First-principles data

compound; symmetry; case; functional; remark; result; experiment
GeSbS3; R-3; -; r2SCAN+D3(BJ); without LO-TO splitting; highest-frequency Γ mode without LO–TO splitting 385 cm-1; -
Rb2Cu(SO4)2·6H2O; P21/c; -; r2SCAN shifted to the HSE06 gap; -; "photon energy hν at the 1 per micron onset of direct absorption 5.83 eV; theoretical onset–gap separation (E_onset − E_gap) 1.28 eV; photon energy hν at the 10 per micron onset of direct absorption 9.86 eV; α_direct at λ = 589 nm 0.00 per μm; η_max of an ideal 0.5 μm thick solar cell (direct transitions only) 0.0 %"; -
LiCuMgS2; Pccm; -; DFT-r2SCAN; -; "closest Cu–S contact distance 2.12 Å; closest Mg–S contact distance 2.48 Å; closest Li–S contact distance 2.55 Å"; -
2H-WSe2; P63/mmc; P_Se–Mo_W center; DFT-HSE06; shallow levels aren't counted; "highest stable q 0 e; minimum stable charge -1 e"; -
Ag2Ta2O7; Fd-3m; -; DFT-HSE06; -; theoretical E_g (one spin channel) 4.34 eV; -
FeGa3; P42/mnm; -; B3LYP; -; E_form 0.02 eV atom⁻¹; formation enthalpy -0.257 eV/atom (powder, 298 K, direct synthesis calorimetry)
YSbSe3; P21/m; n-type carriers; HSE06 with spin–orbit coupling; -; "Seebeck coefficient (1e+18 cm⁻³ doping, 600 K) -553 μV/K; Seebeck coefficient (1e+19 cm⁻³ doping, 600 K) -355 μV/K; Seebeck coefficient (1e+20 cm⁻³ doping, 600 K) -163 μV/K; Seebeck coefficient (1e+21 cm⁻³ doping, 600 K) -42 μV/K"; -
Al5Sc3; Cmmm; -; DFT-r2SCAN; -; V/N 18.4 Å³ per atom; -